Computed values

* lithium gallium molybdenum oxide (LiGaMo$_{2}$O$_{8}$) (P$\bar{1}$, #2), temperature: 300: Boltzmann equation in PET-MAD, on a structure that the potential relaxed and DFT didn't average phonon thermal conductivity at room temperature from Boltzmann transport with an ML potential 1.71 W/(m·K), lattice thermal conductivity along the most conductive direction at room temperature from the Boltzmann transport equation with a machine-learned potential 1.83 W/(m·K), κ$_{L}$ along the lowest-κ direction at room temperature (MLIP, BTE) 1.57 W/(m·K), max-to-min anisotropy ratio of the phonon thermal conductivity at room temperature from BTE calculations with a machine-learned force field 1.17, isotropic average of κ$_{l}$ at room temperature in the absence of isotopic disorder (MLFF-based Boltzmann transport calculation) 1.72 W/(m·K), MLIP-predicted mean relative line width of the phonon modes at room temperature from the Peierls-Boltzmann equation 4.30 %
* LiAgLu$_{2}$Mg$_{8}$S$_{12}$ (P1, #1), temperature: 300: Boltzmann equation in PET-MAD, on a structure that the potential relaxed and DFT didn't average phonon thermal conductivity at room temperature from Boltzmann transport with an ML potential 1.29 W/(m·K), lattice thermal conductivity along the most conductive direction at room temperature from the Boltzmann transport equation with a machine-learned potential 1.48 W/(m·K), κ$_{L}$ along the lowest-κ direction at room temperature (MLIP, BTE) 1.09 W/(m·K), max-to-min anisotropy ratio of the phonon thermal conductivity at room temperature from BTE calculations with a machine-learned force field 1.36, isotropic average of κ$_{l}$ at room temperature in the absence of isotopic disorder (MLFF-based Boltzmann transport calculation) 1.30 W/(m·K), MLIP-predicted mean relative line width of the phonon modes at room temperature from the Peierls-Boltzmann equation 3.70 %
* NiSO$_{4}$ (Cmcm, #63), temperature: 300: Boltzmann equation in PET-OMat, on a structure that the potential relaxed and DFT didn't average phonon thermal conductivity at room temperature from Boltzmann transport with an ML potential 7.49 W/(m·K), lattice thermal conductivity along the most conductive direction at room temperature from the Boltzmann transport equation with a machine-learned potential 9.12 W/(m·K), κ$_{L}$ along the lowest-κ direction at room temperature (MLIP, BTE) 6.04 W/(m·K), max-to-min anisotropy ratio of the phonon thermal conductivity at room temperature from BTE calculations with a machine-learned force field 1.51, isotropic average of κ$_{l}$ at room temperature in the absence of isotopic disorder (MLFF-based Boltzmann transport calculation) 7.61 W/(m·K), MLIP-predicted mean relative line width of the phonon modes at room temperature from the Peierls-Boltzmann equation 1.54 %
* Ba$_{7}$Hg$_{2}$Zn$_{4}$Hf$_{4}$O$_{21}$ (I$\bar{4}$m2, #119), temperature: 300: Boltzmann equation in PET-MAD, on a structure that the potential relaxed and DFT didn't average phonon thermal conductivity at room temperature from Boltzmann transport with an ML potential 1.25 W/(m·K), lattice thermal conductivity along the most conductive direction at room temperature from the Boltzmann transport equation with a machine-learned potential 1.28 W/(m·K), κ$_{L}$ along the lowest-κ direction at room temperature (MLIP, BTE) 1.19 W/(m·K), max-to-min anisotropy ratio of the phonon thermal conductivity at room temperature from BTE calculations with a machine-learned force field 1.08, isotropic average of κ$_{l}$ at room temperature in the absence of isotopic disorder (MLFF-based Boltzmann transport calculation) 1.25 W/(m·K), MLIP-predicted mean relative line width of the phonon modes at room temperature from the Peierls-Boltzmann equation 4.02 %
* HgZnGeTe$_{4}$ (I$\bar{4}$, #82), temperature: 300: Boltzmann equation in PET-MAD, on a structure that the potential relaxed and DFT didn't average phonon thermal conductivity at room temperature from Boltzmann transport with an ML potential 1.66 W/(m·K), lattice thermal conductivity along the most conductive direction at room temperature from the Boltzmann transport equation with a machine-learned potential 1.78 W/(m·K), κ$_{L}$ along the lowest-κ direction at room temperature (MLIP, BTE) 1.60 W/(m·K), max-to-min anisotropy ratio of the phonon thermal conductivity at room temperature from BTE calculations with a machine-learned force field 1.11, isotropic average of κ$_{l}$ at room temperature in the absence of isotopic disorder (MLFF-based Boltzmann transport calculation) 1.68 W/(m·K), MLIP-predicted mean relative line width of the phonon modes at room temperature from the Peierls-Boltzmann equation 1.95 %
* mercury cadmium tin phosphide (HgCdSn$_{2}$P$_{4}$) (I$\bar{4}$, #82), temperature: 300: Boltzmann equation in PET-MAD, on a structure that the potential relaxed and DFT didn't average phonon thermal conductivity at room temperature from Boltzmann transport with an ML potential 5.83 W/(m·K), lattice thermal conductivity along the most conductive direction at room temperature from the Boltzmann transport equation with a machine-learned potential 5.92 W/(m·K), κ$_{L}$ along the lowest-κ direction at room temperature (MLIP, BTE) 5.65 W/(m·K), max-to-min anisotropy ratio of the phonon thermal conductivity at room temperature from BTE calculations with a machine-learned force field 1.05, isotropic average of κ$_{l}$ at room temperature in the absence of isotopic disorder (MLFF-based Boltzmann transport calculation) 5.96 W/(m·K), MLIP-predicted mean relative line width of the phonon modes at room temperature from the Peierls-Boltzmann equation 0.78 %
* FeAl2O4 (Fd-3m), temperature: 300: Boltzmann equation in PET-OMat, on a structure that the potential relaxed and DFT didn't average phonon thermal conductivity at room temperature from Boltzmann transport with an ML potential 14.62 W/(m·K), lattice thermal conductivity along the most conductive direction at room temperature from the Boltzmann transport equation with a machine-learned potential 14.62 W/(m·K), κ$_{L}$ along the lowest-κ direction at room temperature (MLIP, BTE) 14.62 W/(m·K), max-to-min anisotropy ratio of the phonon thermal conductivity at room temperature from BTE calculations with a machine-learned force field 1.00, isotropic average of κ$_{l}$ at room temperature in the absence of isotopic disorder (MLFF-based Boltzmann transport calculation) 14.73 W/(m·K), MLIP-predicted mean relative line width of the phonon modes at room temperature from the Peierls-Boltzmann equation 1.50 %
* ordered SnTe$_{0.875}$S$_{0.125}$ (R3m, #160), temperature: 300: Boltzmann equation in PET-MAD, on a structure that the potential relaxed and DFT didn't average phonon thermal conductivity at room temperature from Boltzmann transport with an ML potential 1.17 W/(m·K), lattice thermal conductivity along the most conductive direction at room temperature from the Boltzmann transport equation with a machine-learned potential 1.19 W/(m·K), κ$_{L}$ along the lowest-κ direction at room temperature (MLIP, BTE) 1.15 W/(m·K), max-to-min anisotropy ratio of the phonon thermal conductivity at room temperature from BTE calculations with a machine-learned force field 1.03, isotropic average of κ$_{l}$ at room temperature in the absence of isotopic disorder (MLFF-based Boltzmann transport calculation) 1.18 W/(m·K), MLIP-predicted mean relative line width of the phonon modes at room temperature from the Peierls-Boltzmann equation 3.79 %
* iron telluride (FeTe$_{2}$) (Pa$\bar{3}$, #205), temperature: 300, grain: 50: Boltzmann equation in PET-MAD, on a structure that the potential relaxed and DFT didn't average phonon thermal conductivity at room temperature from Boltzmann transport with an ML potential 11.78 W/(m·K), lattice thermal conductivity along the most conductive direction at room temperature from the Boltzmann transport equation with a machine-learned potential 11.78 W/(m·K), κ$_{L}$ along the lowest-κ direction at room temperature (MLIP, BTE) 11.78 W/(m·K), max-to-min anisotropy ratio of the phonon thermal conductivity at room temperature from BTE calculations with a machine-learned force field 1.00, isotropic average of κ$_{l}$ at room temperature in the absence of isotopic disorder (MLFF-based Boltzmann transport calculation) 12.28 W/(m·K), MLIP-predicted mean relative line width of the phonon modes at room temperature from the Peierls-Boltzmann equation 0.60 %; vs experimental value: FeTe2 (Pnnm): thermal conductivity 3.36 W/(m K) (polycrystal, 300 K, measured total)
* RbSn3Sb3 (Pnma), temperature: 300: Boltzmann equation in PET-MAD, on a structure that the potential relaxed and DFT didn't average phonon thermal conductivity at room temperature from Boltzmann transport with an ML potential 0.87 W/(m·K), lattice thermal conductivity along the most conductive direction at room temperature from the Boltzmann transport equation with a machine-learned potential 1.79 W/(m·K), κ$_{L}$ along the lowest-κ direction at room temperature (MLIP, BTE) 0.33 W/(m·K), max-to-min anisotropy ratio of the phonon thermal conductivity at room temperature from BTE calculations with a machine-learned force field 5.39, isotropic average of κ$_{l}$ at room temperature in the absence of isotopic disorder (MLFF-based Boltzmann transport calculation) 0.88 W/(m·K), MLIP-predicted mean relative line width of the phonon modes at room temperature from the Peierls-Boltzmann equation 1.66 %
* lithium yttrium chloride (LiYCl$_{4}$) (I4$_{1}$/a, #88), temperature: 300: Boltzmann equation in PET-MAD, on a structure that the potential relaxed and DFT didn't average phonon thermal conductivity at room temperature from Boltzmann transport with an ML potential 1.46 W/(m·K), lattice thermal conductivity along the most conductive direction at room temperature from the Boltzmann transport equation with a machine-learned potential 1.46 W/(m·K), κ$_{L}$ along the lowest-κ direction at room temperature (MLIP, BTE) 1.45 W/(m·K), max-to-min anisotropy ratio of the phonon thermal conductivity at room temperature from BTE calculations with a machine-learned force field 1.01, isotropic average of κ$_{l}$ at room temperature in the absence of isotopic disorder (MLFF-based Boltzmann transport calculation) 1.47 W/(m·K), MLIP-predicted mean relative line width of the phonon modes at room temperature from the Peierls-Boltzmann equation 5.00 %